## hexagonal LaVGe3 (No. 194)
DFT (r2SCAN) results
vibrational entropy (50 K): 15.0 J/(mol K)
vibrational entropy (100 K): 54.5 J/(mol K)
vibrational entropy (200 K): 121.5 J/(mol K)
vibrational entropy (298 K): 167.0 J/(mol K)
vibrational entropy (600 K): 251.5 J/(mol K)
vibrational entropy (1000 K): 315.0 J/(mol K)

## Cs2NaAu3(CN)6 (P63/mmc)
DFT (r2SCAN) results
vibrational entropy (50 K): 135 J/(mol K)
vibrational entropy (100 K): 263 J/(mol K)
vibrational entropy (200 K): 450 J/(mol K)
vibrational entropy (298 K): 583 J/(mol K)
vibrational entropy (600 K): 846 J/(mol K)
vibrational entropy (1000 K): 1053 J/(mol K)

## orthorhombic AgBiSCl2 (No. 63)
DFT (r2SCAN) results
vibrational entropy (50 K): 44.0 J/(mol K)
vibrational entropy (100 K): 94.5 J/(mol K)
vibrational entropy (200 K): 165.5 J/(mol K)
vibrational entropy (298 K): 212.0 J/(mol K)
vibrational entropy (600 K): 297.0 J/(mol K)
vibrational entropy (1000 K): 360.5 J/(mol K)

## double perovskite NaSm2IrO6
DFT (r2SCAN) results
vibrational entropy (50 K): 19 J/(mol K)
vibrational entropy (100 K): 61 J/(mol K)
vibrational entropy (200 K): 148 J/(mol K)
vibrational entropy (298 K): 220 J/(mol K)
vibrational entropy (600 K): 374 J/(mol K)
vibrational entropy (1000 K): 496 J/(mol K)

## O3-type sodium chromium disulfide (NaCrS2) (No. 166)
DFT (r2SCAN) results
vibrational entropy (50 K): 4.8 J/(mol K)
vibrational entropy (100 K): 24.0 J/(mol K)
vibrational entropy (200 K): 68.8 J/(mol K)
vibrational entropy (298 K): 102.4 J/(mol K)
vibrational entropy (600 K): 168.4 J/(mol K)
vibrational entropy (1000 K): 218.4 J/(mol K)

## Y2CdGe2 (P4/mbm)
DFT (r2SCAN) results
vibrational entropy (50 K): 22.0 J/(mol K)
vibrational entropy (100 K): 70.0 J/(mol K)
vibrational entropy (200 K): 142.5 J/(mol K)
vibrational entropy (298 K): 189.5 J/(mol K)
vibrational entropy (600 K): 274.5 J/(mol K)
vibrational entropy (1000 K): 338.0 J/(mol K)

## cubic zinc orthotitanate (Zn2TiO4) (No. 227)
DFT (r2SCAN) results
vibrational entropy (50 K): 6.3 J/(mol K)
vibrational entropy (100 K): 30.8 J/(mol K)
vibrational entropy (200 K): 88.9 J/(mol K)
vibrational entropy (298 K): 139.3 J/(mol K)
vibrational entropy (600 K): 245.0 J/(mol K)
vibrational entropy (1000 K): 330.4 J/(mol K)
measured: standard entropy 35.4 cal/(mol K) (spinel, 298 K)

## tetragonal ScCoC2 (No. 129)
DFT (r2SCAN) results
vibrational entropy (50 K): 1.6 J/(mol K)
vibrational entropy (100 K): 10.0 J/(mol K)
vibrational entropy (200 K): 36.8 J/(mol K)
vibrational entropy (298 K): 62.0 J/(mol K)
vibrational entropy (600 K): 119.6 J/(mol K)
vibrational entropy (1000 K): 167.2 J/(mol K)

## monoclinic Rb2PaF7 (No. 15)
DFT (r2SCAN) results
vibrational entropy (50 K): 44 J/(mol K)
vibrational entropy (100 K): 114 J/(mol K)
vibrational entropy (200 K): 230 J/(mol K)
vibrational entropy (298 K): 314 J/(mol K)
vibrational entropy (600 K): 478 J/(mol K)
vibrational entropy (1000 K): 603 J/(mol K)

## Ga7AlP8 (F-43m)
DFT (r2SCAN) results
vibrational entropy (50 K): 30 J/(mol K)
vibrational entropy (100 K): 109 J/(mol K)
vibrational entropy (200 K): 270 J/(mol K)
vibrational entropy (298 K): 398 J/(mol K)
vibrational entropy (600 K): 656 J/(mol K)
vibrational entropy (1000 K): 854 J/(mol K)

## rhombohedral ScIn2VO6 (No. 146)
r2SCAN+U results
vibrational entropy (50 K): 10 J/(mol K)
vibrational entropy (100 K): 41 J/(mol K)
vibrational entropy (200 K): 120 J/(mol K)
vibrational entropy (298 K): 190 J/(mol K)
vibrational entropy (600 K): 342 J/(mol K)
vibrational entropy (1000 K): 465 J/(mol K)

## B20 FeGe (P213)
DFT (r2SCAN) results
vibrational entropy (50 K): 4.2 J/(mol K)
vibrational entropy (100 K): 18.2 J/(mol K)
vibrational entropy (200 K): 43.8 J/(mol K)
vibrational entropy (298 K): 61.8 J/(mol K)
vibrational entropy (600 K): 95.4 J/(mol K)
vibrational entropy (1000 K): 120.6 J/(mol K)
measured: standard entropy 65.7 J/(mol K) (cubic B20, single crystal, 298 K, integration of measured specific heat)